Task: estimate the r2SCAN meta-GGA result for Sr4Sn4O11 (P1) (remark: signs depend on the cell's orientation).
Answer: EO coefficient r12 39.5 pm/V, EO coefficient r21 -38.6 pm/V, EO coefficient r22 32.1 pm/V, EO coefficient r11 -25.4 pm/V, EO coefficient r62 -18.2 pm/V and EO coefficient r61 13.4 pm/V

Q: What does r2SCAN meta-GGA give for V5Mo4Rh (P4/mmm)?
A: The minimum vanadium–molybdenum bond distance d_min is 2.60 Å and the minimum vanadium–rhodium bond distance d_min is 2.66 Å.

Task: estimate the r2SCAN meta-GGA result for KNO2 (Cm).
Answer: average volume per atom 18.1 Å³ per atom
Experimentally, KNO2 (Cm) has a volume of 18.41 Å³/atom (diffraction).

Q: What does r2SCAN meta-GGA give for a (331)-oriented surface of Pt₇Mn (Fm3̄m, cubic)?
A: The surface energy σ is 1.99 J/m2.

Task: estimate the HSE06 hybrid DFT result for the oxygen vacancy (Vac_{O}) in indium orthovanadate-V (site 4g at 0.29 0.4 0.04) (remark: further charges may be stable).
Answer: (2+/1+) charge transition level above the VBM 1.99 eV and (2+/1+) charge transition level below the CBM 1.04 eV

Task: estimate the r2SCAN meta-GGA result for a (210)-oriented surface of Sn₁₆PbCd₇Be₈P₃₂ (P4̄, tetragonal).
Answer: surface energy σ 0.77 J/m2

Task: estimate the r2SCAN meta-GGA result for Zn₁₂Au₆Mg (R3̄, rhombohedral).
Answer: ΔEf -0.19 eV per atom

Q: What does r2SCAN meta-GGA give for CdLiSbF₆ (P312, trigonal)?
A: The ⟨V_Bader⟩(Li) is 3.1 Å3, the ⟨V_Bader⟩(Cd) is 14.3 Å3, the ⟨V_Bader⟩(Sb) is 15.5 Å3 and the ⟨V_Bader⟩(F) is 15.1 Å3.

Q: What does r²SCAN+rVV10 give for C₈H₂₄N₂O₄S (P4₂/nmc, tetragonal)?
A: The mean Bader effective charge QB of C is 0.20 e, the mean Bader effective charge QB of H is 0.09 e, the mean Bader effective charge QB of O is -1.45 e, the mean Bader effective charge QB of N is -1.04 e and the mean Bader effective charge QB of S is 4.03 e.

Task: estimate the r2SCAN meta-GGA result for AgCaAs (Pnma, orthorhombic).
Answer: ratio of bulk to shear moduli (K/G) 1.70, vl 4.53 km/s, S-wave velocity VS 2.60 km/s, mean sound velocity vm 2.89 km/s, characteristic Debye temperature Θ 309 K and minimum lattice thermal conductivity 0.70 W m-1 K-1
Measurements on AgCaAs (P-62m) find a Debye temperature of 278 K (single crystal, calorimetric, low-temperature Cp/T fit with T^3 and T^5 terms).

Task: estimate the rVV10 result for C₂H₅N₇O₄ (P2₁/c, monoclinic) (at 0.5 GPa).
Answer: wavenumber of the lowest-lying optical phonon at the Brillouin zone centre (negative if imaginary) 44.73 cm-1

Task: estimate the isotropic Eliashberg theory in r²SCAN result for Pd3Al2 (I4/mmm).
Answer: isotropic Eliashberg Tc 0.0 K

Task: estimate the r2SCAN meta-GGA result for NbTi₂Si₆ (C222, orthorhombic).
Answer: N(EF) 0.28 per eV per atom

Q: What does r2SCAN meta-GGA give for HfMnCuS₄ (Imma, orthorhombic)?
A: The electric field gradient (EFG) Vzz at copper nuclei is -1.71 ×10²¹ V/m², the (Vxx − Vyy)/Vzz at the Cu site is 0.05, the Cu quadrupolar coupling constant CQ (absolute value) is 9.09 MHz, the highest-frequency Cu NQR line is 4.55 MHz, the electric field gradient (EFG) Vzz at manganese nuclei is -0.81 ×10²¹ V/m² and the (Vxx − Vyy)/Vzz at the Mn site is 0.09.

Task: estimate the r2SCAN meta-GGA result for a (100)-oriented surface of scandium orthoarsenate (ScAsO₄) (I4₁md, tetragonal).
Answer: surface energy σ 0.67 J/m2

Q: What does r²SCAN+D3(BJ) give for substitutional antimony on the selenium site (Sb_{Se}) (next to 3 Zr) in Sn₃ZrS₆Se₂ (P3m1, trigonal) (1 in 6)?
A: The lattice parameter along the a axis is 3.691 Å, the cell parameter along the c axis is 24.34 Å, the ⟨d⟩ from the doped site to its 3 NNs is 2.960 Å and the change in cell volume per atom is 0.611 %.